First-principles data

crystal & symmetry & case & theory & remark & highest optical phonon frequency at Γ [cm-1] & experiment \\
\hline
LiCo2SbSe4 & I-42m & - & MACE-MPA-0 (machine-learned potential) & without LO-TO splitting & 356 & - \\
Dy$_3$NTe$_3$ & P2$_1$/c & - & r²SCAN+rVV10 & without LO-TO splitting & 572 & - \\
ZrTi3N2 & Imma & - & MACE-MPA-0 (machine-learned potential) & without LO-TO splitting & 593 & - \\
Mg$_2$Pd$_3$Zn & P4/mmm & - & GGA-PBEsol & without LO-TO splitting & 297 & - \\
Ti$_3$Te$_2$ & I4/mmm & fixed Hf$_3$Te$_2$ cell & r²SCAN+D3(BJ) & without LO-TO splitting & 302 & - \\
TiAuZnSi & Pmmm & - & PET-OMAD-S (machine-learned potential) & without LO-TO splitting & 332 & - \\
SiGe$_9$ & I-4m2 & - & Tersoff (force field) & without LO-TO splitting & 432 & - \\
Pb$_2$Ge$_2$STe$_3$ & R3m & under biaxial strain of +2.4% in the (0001) plane & r²SCAN & without LO-TO splitting & 194 & - \\
La$_2$CuP$_2$O & C2/m & - & r²SCAN & without LO-TO splitting & 443 & - \\
Ba$_2$InTiS$_5$ & Cmc2$_1$ & - & r²SCAN+rVV10 & without LO-TO splitting & 368 & - \\
NaLi2MoF6 & R-3 & -3% uniaxial strain along [0001] & HSE & without LO-TO splitting & 537 & - \\
TiCu$_2$Ir & Pmm2 & - & GGA-PBEsol & without LO-TO splitting & 291 & - \\
CdPbS2 & P4/mmm & - & HSEsol & without LO-TO splitting & 184 & - \\
Y$_2$Pd$_2$In & P4/mbm & - & r²SCAN & without LO-TO splitting & 179 & - \\
BN (boron nitride) & P-6m2 & - & rev-vdW-DF2 & without LO-TO splitting & 1350 & BN (hexagonal, AA' stacking, P63/mmc): highest zone-centre phonon 1367 cm⁻¹ (infrared spectroscopy) \\
NaPF$_6$·H$_2$O & Pnna & - & r²SCAN & has imaginary modes; without LO-TO splitting & 3795 & - \\
UBC & Cmcm & +0.8% biaxial strain in the (001) plane & r²SCAN & without LO-TO splitting & 936 & - \\
MgCdZn3Te5 & R3m & - & r²SCAN & without LO-TO splitting & 282 & - \\
Mg$_2$HgS$_3$ & Fdd2 & - & r²SCAN+rVV10 & without LO-TO splitting & 385 & - \\
Hf$_3$Fe$_4$Al & R-3m & - & GGA-PBEsol & without LO-TO splitting & 298 & - \\
delafossite cuprous aluminate & R-3m & ε_[11-20] = -0.8%, uniaxial & r²SCAN & without LO-TO splitting & 775 & unstrained CuAlO2 (delafossite 3R, R-3m): highest zone-centre phonon 773 cm⁻¹ (powder, 300 K, Raman spectroscopy) \\
Co(H$_3$PO$_4$)$_2$(H$_2$PO$_4$)$_2$ & P-1 & - & r²SCAN+U+rVV10 & without LO-TO splitting & 3448 & - \\
Sr$_6$ScGa(BO$_3$)$_6$ & R-3 & - & r²SCAN & without LO-TO splitting & 1320 & - \\
CaHfSb & P4/nmm & - & HSE & without LO-TO splitting & 198 & - \\
ZnIn$_3$AsTe$_4$ & P1 & - & HSE & without LO-TO splitting & 218 & - \\
La$_2$MgZnN & P4/mmm & pressurized to 1.5 GPa & HISS & without LO-TO splitting & 536 & - \\
C$_{29}$H$_{23}$OP & Cc & - & rVV10 & without LO-TO splitting & 3134 & - \\
Ti$_2$V$_4$CN$_5$ & P3m1 & - & PET-OMat-S (machine-learned potential) & without LO-TO splitting & 731 & - \\
huanghoite (BaCe(CO$_3$)$_2$F) & - & - & r²SCAN+U & without LO-TO splitting & 1482 & - \\
Na$_2$HgSiSe$_4$ & I-42m & - & HISS & without LO-TO splitting & 427 & - \\
Nb$_2$O$_5$ (niobium(V) oxide) & C2/m & - & r²SCAN & without LO-TO splitting & 968 & highest zone-centre phonon 995 cm⁻¹ (N, 298 K) \\
NaLiH$_4$O$_2$BrI & Pm & pressurized to 8 GPa & DFT-LDA & without LO-TO splitting & 3302 & - \\